Calculated properties

compound & space group & case & functional & result & measured \\
\hline
brannerite-type zinc metavanadate & - & - & DFT-r2SCAN & calculated band gap 2.62 eV & band gap = 2.09 eV (powder, diffuse reflectance) \\
PtY$_2$Si$_3$ & Fmmm & neutral Pt vacancy, 24-atom cell, from the pure elements & DFT-r2SCAN & ΔE$_f$ 3.27 eV & - \\